Calculations on the 237Np Mössbauer spectrum of NpCaTl2S4 in No. 10 with r2SCAN+rVV10 yield a chemical isomer shift of neptunium with respect to NpAl2 of -3 mm/s. Calculations on MoEuO4Cl in No. 2 with r2SCAN yield a conduction-band effective mass of 21.00 mₑ. Calculations on C14H28N2O12Zn in No. 2 with r2SCAN+rVV10 yield a bulk modulus B0 of 22 GPa. Calculations on PtSr2GeN in No. 11 with r2SCAN yield an elastic stiffness C44 of 10.1 GPa, an elastic stiffness C55 of 28.3 GPa, an elastic stiffness C66 of 18.2 GPa, an elastic stiffness C15 of -1.2 GPa, an elastic stiffness C25 of 1.8 GPa and an elastic stiffness C35 of 14.4 GPa. Calculations on Sc2MgSe4 in No. 166 with vdW-DF3-opt2 (remark: without LO-TO splitting) yield an ω_max(Γ) of 350 1/cm. With r2SCAN, we obtain for Mg4Pd5Sn4 in R3m a plasma energy ħω_p of 5.86 eV, a vF,rms of 8.07 ×10⁵ m/s, a ρ·λ of 12.2 ×10⁻¹⁶ Ω m², a minimum unscreened plasma frequency of 5.04 eV, a largest principal value of ωp of 6.23 eV and a resistivity–mean free path product along the best axis of 10.8 ×10⁻¹⁶ Ω m². With r2SCAN+rVV10, we obtain for a-(SiO2)0.69(ZnO)0.31 (remark: a learned potential made the glass) a site-averaged O Born charge of -1.67 e, a site-averaged Si Born charge of 3.20 e and a site-averaged Zn Born charge of 1.98 e. Calculations on ScPdSb(100) [F-43m] covered by LaOF(001) [P4/nmm] with r2SCAN+rVV10 yield an ideal work of separation of 1.28 J/m², a d_min (film–substrate) of 2.07 angstrom and an interface dipole potential of -0.877 eV. With r2SCAN, we obtain for Ru4VTi3 in No. 47 a shear modulus of elasticity of 114 GPa, a Young modulus of 294 GPa, a Poisson ratio of 0.29, a density of 8.78 g/cm³, a bulk modulus −V(∂P/∂V) of 233 GPa and an elastic anisotropy (universal index) of 0.21. With r2SCAN+rVV10, we obtain for a (010) slab of MoTiV2O8 in No. 35 (film 9.9 angstroms in thickness) a specific surface energy of 0.9 J/m². Calculations on Ca3NiSn4 in Pmmn with r2SCAN yield a wavelength at the reflectance minimum of 610 nm and a reflectance at the dip minimum of 47 %. Calculations on IrNi on amorphous ZrO2 with r2SCAN (remark: a learned potential made the glass) yield a work function Φ of the detached electrode of 4.716 eV and a work of adhesion Wad for rigid separation of 2.141 J/m². Calculations on the (011) surface of Y6CrGe2S14 in P1 (ending in S over S and Y, from the bulk band edges) with HSE06 yield a surface ionization potential (IP) of 5.2 eV. With r2SCAN+rVV10, we obtain for C7H5N3OS in No. 14 an average Bader volume of C of 9.4 Å³, an average Bader volume of H of 5.4 Å³, an average Bader volume of O of 13.9 Å³, an average Bader volume of N of 14.1 Å³ and an average Bader volume of S of 31.6 Å³. With r2SCAN, we obtain for CaWO4 in I41/amd a distance to the convex hull of 55 meV per atom, a cohesive energy per atom of 6.39 eV/atom, a density of 5.30 g/cm³ and a formation energy per atom including spin-orbit coupling of -2.813 eV/atom. As measured, CaWO4 (I41/a) has a formation enthalpy of -1645 kJ/mol (298 K, Barin's thermochemical tables). As measured, CaWO4 (scheelite, I41/a) has a density of 6.06 g/cm³ (298 K). With r2SCAN+rVV10, we obtain for H4OF2 in No. 14 a distance to the convex hull of 0.0 meV per atom, a cohesive energy per atom of 3.46 eV/atom and a density of 1.82 g/cm³. With r2SCAN, we obtain for Ga5RhSc3 in No. 189 a shear modulus of elasticity of 69.0 GPa, a Young modulus of 171 GPa, a Poisson ratio of 0.24, a density of 6.27 g/cm³, a bulk modulus −V(∂P/∂V) of 108 GPa and an elastic anisotropy (universal index) of 0.18. Calculations on Pd4Sb in No. 2 with r2SCAN yield a net spin moment of 0.0 μB per atom. Calculations on PbNi(SeO3)2 in Cmc21 with r2SCAN+U yield a number of 6s electrons per lead atom in filled states of 1.9, a Pb 6s-band center vs. VBM (occupied states) of -5.44 eV, a number of 6p electrons per lead atom in filled states of 0.9, a Pb 6p-band center vs. VBM (occupied states) of -3.07 eV, a number of 3d electrons per nickel atom in filled states of 8.2 and a Ni 3d-band center vs. VBM (occupied states) of -2.47 eV. Calculations on the Al 2p3/2 core level of AlPd2Hf2Sb in No. 122 with HSE06 yield a binding energy below the valence band edge of 71.84 eV. Calculations on Ga2Pd2MgSc in No. 164 with r2SCAN yield a distance between the nearest palladium and gallium atoms of 2.53 angstrom, a distance between the nearest magnesium and palladium atoms of 2.91 angstrom and a distance between the nearest scandium and gallium atoms of 2.96 angstrom. With DD-RSH-CAM with spin-orbit coupling, we obtain for Zn2MgRb2Si2H10 in No. 15 a computed band gap of 4.3 eV. With r2SCAN with HSE06 band edges, we obtain for nitrogen substituting for oxygen in Nb2SrO6 in No. 14 (4e (0.45, 0.64, 0.71), under optimal growth conditions for forming this defect) an E_form at the VBM (q = +3) of -3.38 eV, an E_form at the VBM (q = 0) of 2.67 eV and an E_form at the VBM (q = -1) of 4.58 eV. Calculations on Cd2PbSeTe2 in No. 8 (ε_[010] = -0.75%, uniaxial) with PBEsol yield a lowest Γ-point phonon frequency excluding acoustic modes (imaginary reported as negative) of 20.14 1/cm, an average high-frequency dielectric constant of 8.678 and a polarization-averaged long-wavelength refractive index of 2.946. With r2SCAN, we obtain for Ta2Mg3O8 in No. 15 a bulk modulus −V(∂P/∂V) of 106 GPa. With PBEsol, we obtain for CdPb2SSe2 in No. 107 (+1.6% isotropic strain within the (001) plane) a density of states within about 0.2 eV of the Fermi energy of 0.085 states/eV per atom, an elastic strain energy of 4.726 meV per atom and an average in-plane stress (tensile positive) of 1.888 GPa. Calculations on YAgOTe in R-3m with PBEsol yield a formation energy per atom of -1.7 eV/atom. With WC, we obtain for CoIrScGe in No. 216 a net spin moment of 0.3 μB per atom. With r2SCAN, we obtain for Al2In2P3As in No. 115 (ε_[110] = +3%, uniaxial) (remark: without LO-TO splitting) an ω_max(Γ) of 412 1/cm. With r2SCAN, we obtain for 3R-GaSe (ε_[11-20] = +0.8%, uniaxial) a computed Eg^dir of 1.438 eV. As measured, unstrained GaSe (R3m) has a band gap of 2.0 eV. With r2SCAN+rVV10, we obtain for ordered Ta0.5Nb0.5Te2 in No. 187 a reflectivity for light of wavelength 450 nm of 38 %, a reflectivity for light of wavelength 550 nm of 36 %, a reflectivity for light of wavelength 633 nm of 35 % and a reflectivity for light of wavelength 650 nm of 35 %. With PBEsol, we obtain for ordered Hf0.75Zr0.25O2 in No. 38 ((001)-plane biaxial strain: +3%, cell clamped out of plane) a lowest Γ-point phonon frequency excluding acoustic modes (imaginary reported as negative) of -74.00 1/cm, an average high-frequency dielectric constant of 5.301 and a polarization-averaged long-wavelength refractive index of 2.302.